## Ga2AlN2P (No. 44)
HSE06 results
calculated smallest direct gap: 1.270 eV

## In2Al2N3Sb (No. 8)
PBEsol results
energy of formation: -0.19 eV/atom

## TiPt2S3Se3 (No. 146)
AM05 results
calculated smallest direct gap: 0.873 eV

## LaCuZnGa2 (I-4m2)
HSE06 results
volume: 19.3 Å³/atom

## LiAlCl4 (P21/c), (100) surface, ending in Cl over Li, from the bulk band edges
r2SCAN results
surface electron affinity: 1.85 eV

## ScTi4Tl5 (No. 123)
PBEsol results
density: 10.60 g/cm³
mean distance to the nearest neighbour: 2.995 Å
lattice constant a: 3.076 Å
lattice constant c: 20.83 Å
mean distance from the Tl site to its 12 nearest neighbours: 3.033 Å

## Ba6GaBr5 (No. 12)
r2SCAN+rVV10 results
absorption of a small sphere in water (400 to 700 nm): 31 μm²/μm³
absorption of a small sphere in water (700 to 1350 nm): 19 μm²/μm³

## LiSrBi (No. 194)
HSE06 results
energy of formation: -0.96 eV/atom

## Mn3WO6 (No. 148), under uniaxial strain of -0.5% in the [11-20] direction
TASK results
remark: not the ground state
largest spin moment on one atom: 4.594 μB
measured: unstrained Mn3WO6 (Ni3TeO6-type, R3): ordered moment = 4.4 μB (for Mn, 5 K, neutron powder diffraction)

## C11H21N2O5P (No. 4)
r2SCAN+rVV10 results
mean Bader charge (C): 0.30 e
mean Bader charge (H): 0.07 e
mean Bader charge (P): 3.63 e
mean Bader charge (O): -1.34 e
mean Bader charge (N): -0.85 e

## Mg3Ir3Ga2B (P-62m)
r2SCAN results
mean interband ε2 from 800 to 2500 nm: 35

## InSb2O4Br (No. 123)
PBEsol results
lowest optical phonon at the zone centre (negative if imaginary): 59.62 cm⁻¹
mean electronic relative permittivity: 6.733
onset of strong absorption (10 per μm): 2.817 eV
reflectance at 589 nm: 24.26 %
refractive index at 589 nm: 2.939
extinction coefficient at 589 nm: 0.072

## CeAu2Cd (No. 225)
r2SCAN results
mean Bader charge (Ce): 1.61 e
mean Bader charge (Au): -0.94 e
mean Bader charge (Cd): 0.26 e

## amorphous Hf55La36Ta9 oxide
r2SCAN+rVV10 results
remark: a learned potential made the glass; this method failed its lab check; its conductivities tend to be low
Allen-Feldman thermal conductivity (100 K): 0.400 W/(m K)
Allen-Feldman thermal conductivity (150 K): 0.537 W/(m K)
Allen-Feldman thermal conductivity (200 K): 0.637 W/(m K)
Allen-Feldman thermal conductivity (250 K): 0.708 W/(m K)
Allen-Feldman thermal conductivity (400 K): 0.818 W/(m K)
Allen-Feldman thermal conductivity (500 K): 0.850 W/(m K)

## Re (Im-3m)
r2SCAN results
energy of formation: 0.27 eV/atom

## C10H8N2S (P-1)
HSE06 results
calculated least direct gap: 4.19 eV
calculated band gap with spin-orbit coupling: 4.01 eV